Hg3SSe2 (Cmc21) by Stillinger-Weber (force field) → lowest optical phonon frequency at Γ (imaginary shown as negative) 48.13 cm^-1
AuZn2 (Pnma, No. 62) by r²SCAN → intraband plasma frequency 7.69 eV, r.m.s. Fermi speed 11.6 ×10⁵ m/s, interconnect figure of merit ρλ 10.1 ×10⁻¹⁶ Ω m², ω_p,min 6.71 eV, maximum plasma energy ħω_p 8.59 eV, resistivity–mean free path product along the best axis 8.69 ×10⁻¹⁶ Ω m²
zinc-blende GaAs (F-43m), S on As's site next to a vacancy of As by HSE06 (remark: the host may rearrange around S_As–v_As(0); S_As–v_As can rearrange into a lower defect; v_As can rearrange into a lower defect) → pairing energy for S_As⁺ + V_As⁻ ⇌ (S_As–V_As)⁰ (positive means attraction) 0.56 eV
NiRhZn (P-3m1, No. 164) by r²SCAN → 3d orbital population per Ni atom (occupied states) 8.8, barycentre of the filled part of the Ni 3d band referenced to the Fermi energy -1.95 eV, 4d orbital population per Rh atom (occupied states) 8.6, barycentre of the filled part of the Rh 4d band referenced to the Fermi energy -2.47 eV, 3d orbital population per Zn atom (occupied states) 10, barycentre of the filled part of the Zn 3d band referenced to the Fermi energy -7.02 eV
rubidium hexafluoroantimonate (R-3, No. 148) by r²SCAN → mean Bader effective charge Q_B of Rb 0.94 e, mean Bader effective charge Q_B of Sb 3.40 e, mean Bader effective charge Q_B of F -0.72 e
Al6PAs2Sb3 (P3m1), +1.5% biaxial strain in the (0001) plane by HSE06 → calculated energy band gap 0.89 eV
LiNPdSr2 (P4/mmm, No. 123) by HSE06 → lowest optical phonon frequency at Γ (imaginary shown as negative) 53.26 cm^-1
molybdenum trioxide (Pc, No. 7) by r2SCAN and r2SCAN+rVV10 (remark: signs depend on the cell's orientation) → r11 -33.9 pm/V, r42 27.2 pm/V, r33 27.0 pm/V, r23 18.3 pm/V, r13 -7.55 pm/V, r31 5.36 pm/V
Ag3TiZn12 (P4/mmm, No. 123) by r²SCAN → ρ × λ (worst axis) 34.9 ×10⁻¹⁶ Ω m²
nickel tungstate (P2/c, No. 13) by PBEsol+U (remark: not the ground state) → largest local magnetic moment (spin contribution) 1.807 μ_B; vs experiment: ordered moment = 2.25 μB (for Ni, by neutron diffraction, on a single crystal)
Ca3Hf4O12Sr (Pm, No. 6) by r²SCAN → mean Bader effective charge Q_B of Sr 1.60 e, mean Bader effective charge Q_B of Ca 1.60 e, mean Bader effective charge Q_B of Hf 2.69 e, mean Bader effective charge Q_B of O -1.43 e
CoRh4 (I4/m, No. 87) by r2SCAN+rVV10 → formation enthalpy 0.03 eV per atom